Formula, Space group, Case, Functional, Result, expt.
Co3Pd2Ni3, R3m, "(11-20) surface, 5.1 Å film", r2SCAN+rVV10, calculated VBM–CBM gap 0.00 eV, -
silver manganese oxide (AgMnO4), No. 14, -, r2SCAN, electric field gradient Vzz at Ag 2.44 ×10²¹ V/m²; ηQ(Ag) 0.37; electric field gradient Vzz at Mn 0.51 ×10²¹ V/m²; ηQ(Mn) 0.78; absolute value of eQV_zz/h at the manganese nucleus 4.08 MHz; highest-frequency Mn NQR line 1.12 MHz, -
yttrium gallium silicide (Y4Ga3Si), No. 25, -, r2SCAN, stiffness matrix element C44 49.3 GPa; stiffness matrix element C55 48.1 GPa; stiffness matrix element C66 81.4 GPa, -
intermetallic ScRe3Al8, No. 191, (10-11) facet, r2SCAN, surface energy per unit area 1.39 J/m², -
lanthanum gallium oxide (LaGaO3), No. 74, -, r2SCAN shifted to the HSE06 gap, refractive index along the a axis at 589 nm 2.09; nb(589 nm) 2.09; real part of the refractive index for E ∥ c at 589 nm 2.13, -
RuRb2Cl4F2, No. 12, -, r2SCAN+rVV10, maximum spin moment within an atomic sphere 1.14 μB, -
yttrium gold selenide (YAuSe2), No. 31, absolute temperature 300 K, r2SCAN+rVV10, upper cut-off frequency enclosing 50% of the integrated spectral thermal conductivity κ(ω) for 100 nm grains 60 cm⁻¹; upper cut-off frequency enclosing 90% of the integrated spectral thermal conductivity κ(ω) for 100 nm grains 129 cm⁻¹, -
Zn6S4SeTe, No. 156, -, PBEsol, bulk elastic modulus 69 GPa, -
ScHf4S8, R-3m, -, r2SCAN, bulk elastic modulus 69 GPa, -
potassium yttrium protactinium sulfide (KYPaS4), No. 74, -, r2SCAN+rVV10, local magnetic moment on Pa 0.93 μB, -
strontium calcium oxide (SrCa2O3), No. 164, -, r2SCAN, maximum phonon wavenumber 536 cm⁻¹; highest long-wavelength LO phonon frequency ωLO 536 cm⁻¹; mean phonon frequency 267 cm⁻¹; TD derived from the average phonon frequency 513 K; maximum phonon gap 0 cm⁻¹; ZPE 49.7 meV/atom, -
lanthanum indium bismuth antimonide (La2In2BiSb3), No. 6, -, r2SCAN+rVV10, cell volume per atom 29.9 Å³ per atom, -
Ba2Cu2CmNbO8, No. 123, -, r2SCAN+U, maximum spin moment within an atomic sphere 6.51 μB, -
CuCd2As2O8, P-1, -, PBEsol, min. optical phonon freq. at Γ (imag. as negative) 67.81 cm⁻¹, -
niobium chromium carbide (NbCr2C2), No. 164, "u: 5.4, double counting: fixed, bands: pbesol, kelvin: 600", "PBEsol+DMFT at 600 K with U = 5.4 eV and a fixed double counting, paramagnetic", "DMFT spectral gap in the paramagnetic state 0.0 eV; DFT+DMFT mass enhancement factor 1.94; γ_DMFT per f.u. 19.5 mJ/(mol K²); maximum persistent local moment μ_loc (one Cartesian component, paramagnetic DMFT) 0.89 μB; largest DMFT instantaneous on-site magnetic moment (z component) 2.21 μB", -
WTa2SiC4, No. 156, -0.8% (0001) biaxial strain, PBEsol, cell volume per atom 12.6 Å³ per atom, -
C6H21BN3P, No. 9, -, r2SCAN+rVV10, cell volume per atom 8.1 Å³ per atom, "volume 8.66 Å³/atom (158 K, diffraction)"
cobalt gallium oxide (CoGa6O), No. 3, -, r2SCAN, magnetization M 0.00 Bohr magnetons per atom, -
manganese aluminum silicide (Mn6AlSi), No. 123, -, r2SCAN, g(EF) 0.46 per eV per atom, -
2H-MoS2, -, N interstitial defect (N_i), HSE06, "PL FWHM (300 K, hole capture, initial charge -1) 0.17 eV", -
tungsten silicide (W2Si), No. 140, -, r2SCAN, electric field gradient Vzz at W -15.0 ×10²¹ V/m²; ηQ(W) 0.95; electric field gradient Vzz at Si 3.21 ×10²¹ V/m²; ηQ(Si) 0.00, -
La4Pd12Si, Im-3m, -, r2SCAN, partial DOS of La 5d states at EF per eV and La atom 0.22; partial DOS of La 4f states at EF per eV and La atom 0.035; partial DOS of Pd 4d states at EF per eV and Pd atom 0.11; partial DOS of Si 3p states at EF per eV and Si atom 0.69, -
ordered Mg0.5Zn0.5O, No. 65, -0.5% (001) biaxial strain, rMGGAC, calculated smallest direct gap 2.698 eV, "Mg0.5Zn0.5O (alloy, P63mc): band gap 4.5 eV (film)"
PdNa2P2O7, No. 15, -, r2SCAN + spin-orbit coupling, hole-band spin splitting 0.00 meV; linear spin-splitting coefficient for holes 0.00 eV Å; spin splitting of the conduction band 0.00 meV; linear spin-splitting coefficient of the conduction band 0.00 eV Å, -